Computed values

Crystal & Symmetry & Case & Functional & Remark & Result & measured \\
\hline
IGZO & #10 & $\mathrm{V_{Zn}}$-$\mathrm{Hf_{In}}$ associate, long-range-ordered alloy & HSE06 & the host may rearrange around Hf_In–v_Zn(+2); a lower state of Hf_In–v_Zn(+2) may be missing; the host may rearrange around v_Zn(+1); a lower state of v_Zn(+1) may be missing & association energy (> 0 is attractive) for ($\mathrm{Hf_{In}}$-$\mathrm{V_{Zn}}$)$^{2+}$ from $\mathrm{Hf_{In}}^{+}$ + $\mathrm{V_{Zn}}^{+}$ -0.64 eV & - \\
CaRh$_3$SnGe & #187 & - & r²SCAN & - & Ge 4s orbital occupancy per atom 1.4; band center ε_4s − E$_F$ of occupied Ge states -9.41 eV; Ge 4p orbital occupancy per atom 2.8; band center ε_4p − E$_F$ of occupied Ge states -3.85 eV & - \\
NiZnAl$_4$ & #141 & - & r²SCAN & - & 3d-projected local density of states at the Fermi level per eV per nickel atom 0.21; 3d-projected local density of states at the Fermi level per eV per zinc atom 0.010; 3p-projected local density of states at the Fermi level per eV per aluminum atom 0.30 & - \\
Sr$_2$Bi & #139 & - & r2SCAN + SOC & The undoped crystal's own electrons and holes change the coefficient by 10 μV/K or more up to 10²⁰ per cm³ at 300 K, up to 10²¹ at 600 K and up to 10²¹ at 900 K, and the second set's often at heavier doping and lower temperature too. Those values, of which some even have their sign reversed, hang on the overlap, and on giving electrons and holes the same relaxation time. r2SCAN can close a real gap. HSE06 gives these bands no gap & intrinsic σ/τ at 300 K 17 ×10¹⁸ per Ω m s; intrinsic σ/τ at 600 K 21 ×10¹⁸ per Ω m s; intrinsic σ/τ at 900 K 25 ×10¹⁸ per Ω m s & - \\
Cr$_3$CoTe$_8$ & #12 & nanosheet, 1-layer-thick film & rVV10 & - & cleavage energy 0.58 J/m^2 & - \\
Co(NH$_3$)$_2$Cl$_2$ & #12 & - & r2SCAN+U+rVV10 & - & phonon free energy at 50 K 200 meV/atom; phonon free energy at 100 K 198 meV/atom; phonon free energy at 200 K 188 meV/atom; phonon free energy at 298 K 173 meV/atom; phonon free energy at 600 K 101 meV/atom; phonon free energy at 1000 K -36 meV/atom & - \\
rhombohedral lithium niobate & #161 & point defect $\mathrm{H_{i}}$ & r2SCAN with HSE06 band edges & - & zero-phonon transition energy for hole capture by the q = 0 defect 4.32 eV; lattice reorganization energy λ (h⁺ capture, initial q = 0) 0.68 eV; mean phonon energy of the q → q + 1 hole-capture transition with q = 0 89 meV; S (Huang–Rhys, lower bound) for h⁺ capture at q = 0 7.7; classical barrier ΔE$_b$ for non-radiative hole capture in the 0 charge state 4.84 eV; E$_{em}$ (radiative h⁺ capture, initial charge 0) 3.63 eV & - \\
Au$_2$SnSb & #26 & - & PET-OMat-S (machine-learned potential) & - & G$_{VRH}$ 15.67 GPa; E$_{VRH}$ 44.02 GPa; isotropic Poisson ratio (VRH) 0.405; longitudinal acoustic velocity (polycrystalline average) 2.927 km/s; aggregate shear-wave velocity V$_S$ 1.171 km/s; Debye temperature (elastic) 138.8 K & - \\
ZnO–SnO$_2$ glass (57 mol% ZnO, 43 mol% SnO$_2$) & - & - & r2SCAN+rVV10 & a learned potential made the glass & mass density (ρ) 6.21 g/cm³ & - \\
NaEuBO$_3$ & #12 & - & r²SCAN & - & europium electric field gradient (V$_{zz}$) 6.98 ×10²¹ V/m²; asymmetry parameter of the electric field gradient at Eu 0.73; Eu quadrupolar coupling constant C$_Q$ (absolute value) 152 MHz; highest Eu NQR frequency 42.2 MHz; boron electric field gradient (V$_{zz}$) 2.61 ×10²¹ V/m²; asymmetry parameter of the electric field gradient at B 0.01 & - \\
SrY$_2$MnN$_4$ & #63 & - & r²SCAN & - & 4d-projected local density of states at the Fermi level per eV per strontium atom 0.025; 4d-projected local density of states at the Fermi level per eV per yttrium atom 0.077; 3d-projected local density of states at the Fermi level per eV per manganese atom 0.33; 2p-projected local density of states at the Fermi level per eV per nitrogen atom 0.083 & - \\
Mn3Ga4 & C2/m & - & r2SCAN+DMFT at 600 K with a fixed double counting, paramagnetic, with an assumed rate for phonons & - & electrical resistivity at 600 K from dynamical mean-field theory 181 μΩ·cm; Seebeck coefficient S at T = 600 K from dynamical mean-field theory -1 μV/K & - \\
Cu2ZnSiS4 & Pc & - & r2SCAN+rVV10 & - & V/N 17.7 Å^3/atom & Cu2ZnSiS4 (Pmn21): volume 18.26 Å³/atom (296 K, diffraction) \\
C$_{15}$H$_{11}$NO$_2$ & #4 & - & r2SCAN + SOC & - & spin splitting ΔE$_{VB}$ 0.00 meV; conduction-band spin splitting Δ$_c$ 0.00 meV & - \\
Ca5Bi3F & I4/mcm & at 600 K & r2SCAN+rVV10 & - & lattice contribution to the thermal conductivity 0.59 W/m·K; phonon thermal conductivity of the isotopically pure crystal 0.59 W/m·K; lattice contribution to the thermal conductivity with 100 nm grains 0.53 W/m·K; lattice component of thermal diffusivity 0.41 mm²/s; volumetric heat capacity at constant volume 1.43 MJ/(m³ K); heat-capacity-weighted anharmonic linewidth-to-frequency ratio in percent 8.0 & - \\
corundum (alumina) & - & point defect $\mathrm{V_{Al}}$ & PBE0 & the host may rearrange around v_Al(+1); v_Al can rearrange into a lower defect & (0/+) thermodynamic transition level above the valence band edge 1.48 eV & - \\
LiScPaSe$_4$ & #74 & - & r2SCAN+rVV10 & - & electron effective mass m$_e$* along the a direction 0.79 m_0; electron effective mass along the c axis 0.98 m_0; m$_e$*[010] 1.2 m_0 & - \\
Zr$_2$Rh$_5$In & #55 & - & r²SCAN & - & average Bader charge of Zr 1.72 e; average Bader charge of Rh -0.77 e; average Bader charge of In 0.38 e & - \\
AgSnSb & #216 & +1.5% strain applied along the [001] axis & PBEsol+D3(BJ) & doubtful & minimum optical phonon frequency ω$_{min}$ at the Γ point (imaginary modes negative) 77.95 cm⁻¹ & - \\
HfNiSb & #187 & - & r²SCAN & - & color coordinate L* 74; a* -3; b* coordinate in CIELAB colour space 0.00; chroma (C*$_{ab}$) 3 & - \\
C$_{11}$H$_7$N$_5$ & #9 & - & r2SCAN+rVV10 & - & energy above the hull (EAH) 277 meV/atom; E$_{coh}$ 5.33 eV per atom; calculated density 1.51 g/cm³ & - \\
CV$_2$ & #164 & -1.2% strain applied along the [11$\bar{2}$0] axis & MS-B86bl & - & electronic DOS in a window of about ±0.2 eV centered on the Fermi energy 0.420 states/eV per atom; elastic strain energy 1.697 meV/atom; tension-positive uniaxial stress -4.600 GPa & - \\
Ba2P2S6 & P21/c & - & HSE06 & - & calculated E$_g$ 4.30 eV & band gap 4.3 eV (powder, 295 K, UV-vis diffuse reflectance) \\
YAg2O4 & C2/c & - & r²SCAN & - & elastic modulus c$_{46}$ -4.8 GPa & - \\